Simulation summary

Compound & Symmetry & System & observed & Theory & Remark & Result \\
\hline
TiMoN2 & P6_3/mmc, no. 194 & - & - & PBEsol & - & DOS within ~0.4 eV of EF 0.401 states/eV per atom \\
L12 Ni3Ge & - & under 9 GPa & - & PBEsol & - & DOS within ~0.4 eV of EF 0.641 states/eV per atom \\
La3V2O7 & I4/mmm, no. 139 & - & - & mBEEF & not the ground state & DOS within ~0.4 eV of EF 0.296 states/eV per atom; spin polarization near the Fermi level 88.89 % \\
Nb5S2 & I4/mmm & - & - & PBEsol & - & DOS within ~0.4 eV of EF 0.664 states/eV per atom \\
CdFeSn & P4/nmm, no. 129 & - & - & LDA & - & DOS within ~0.4 eV of EF 0.951 states/eV per atom; largest single-site spin moment (m_max) 2.546 Bohr magnetons \\
Hf4CN2 & I-4m2 & B substituting for N (site 1 of 2), 1 in 10 & - & rev-vdW-DF2 & - & DOS within ~0.4 eV of EF 0.468 states/eV per atom \\
Nb10Pb7 & P-31m, no. 162 & -0.8% (0001) biaxial strain & - & r2SCAN+SOC & - & DOS within ~0.4 eV of EF 0.604 states/eV per atom; energy difference ΔE with respect to the unstrained lattice 1.525 meV/atom; average in-plane stress (σxx + σyy)/2 (tensile > 0) -1.453 GPa \\
BaScO3 & Pm-3m & - & - & AM05 & - & DOS within ~0.4 eV of EF 1.009 states/eV per atom \\
Sc4C2SSe & P-6m2, no. 187 & - & - & r²SCAN & - & DOS within ~0.4 eV of EF 0.066 states/eV per atom \\
MoNbAs3 & C2/m, no. 12 & Ge-on-As substitution (next to 3 Mo and 1 Nb), 1 out of 18 & - & r2SCAN+SOC & - & DOS within ~0.4 eV of EF 0.444 states/eV per atom \\
γ′-Co4N & - & - & Co4N (Pm-3m): ordered moment = 1.48 μB (film, for Co, 300 K, XMCD) & r²SCAN & - & DOS within ~0.4 eV of EF 0.872 states/eV per atom; spin polarization near the Fermi level -77.89 %; largest single-site spin moment (m_max) 2.074 Bohr magnetons \\
TaRuCu2 & I4/mmm & Co substituting for Ru, 1 in 9 & - & PBEsol & - & DOS within ~0.4 eV of EF 0.379 states/eV per atom \\
L12 Pt3In & - & - & - & optPBE-vdW & - & DOS within ~0.4 eV of EF 0.736 states/eV per atom; max. Γ phonon freq. (computed cell) 176.5 cm^-1 \\
In4TeS & Amm2, no. 38 & - & - & optB88-vdW & - & DOS within ~0.4 eV of EF 0.342 states/eV per atom \\
CoAl2TeO8 & Cmmm & - & - & PBEsol+SOC & - & DOS within ~0.4 eV of EF 0.193 states/eV per atom; largest single-site spin moment (m_max) 0.602 Bohr magnetons; largest single-atom μ_orb (magnitude) 0.006 Bohr magnetons \\
Hf4CoAg & P4/mmm, no. 123 & - & - & PBEsol+SOC & - & DOS within ~0.4 eV of EF 0.729 states/eV per atom; largest single-site spin moment (m_max) 0.632 Bohr magnetons; largest single-atom μ_orb (magnitude) 0.045 Bohr magnetons \\